DFT results

cubic Ni3PdIn8 (Pm-3m, No. 221) by MACE-MPA-0 (machine-learned potential) → mean atomic volume 20.9 Å3/atom
orthorhombic ordered Cd0.25Zn0.75Se0.5Te0.5 (Pmm2, No. 25), neutral vacant Cd site, calculated in a cell of 32 atoms by DFT-r2SCAN → calculated maximum gap around the Fermi energy 0.950 eV
tetragonal Pb2TiRuO6 (P4/mmm, No. 123) by DFT-r2SCAN → magnetic moment per atom 0.20 μB/atom
cubic LuCu4In (F-43m, No. 216) by BEEF-vdW → bulk modulus K 96 GPa
tetragonal Cs2RbVOF5 (I4mm, No. 107) by DFT-HSE06 → calculated E_g 4.15 eV
grumiplucite (HgBi2S4) by DFT-HSE06 → calculated smallest direct gap 2.063 eV [experiment: band gap 1.41 eV (powder, diffuse reflectance)]
Li2W2O7 (P-1) by DFT-r2SCAN → average frequency weighted by the Li partial VDOS 364 1/cm, average frequency weighted by the W partial VDOS 194 1/cm, average frequency weighted by the O partial VDOS 479 1/cm
monoclinic Sr2PtAg3 (Cm, No. 8) by DFT-r2SCAN → DOS(E_F) 0.32 per eV per atom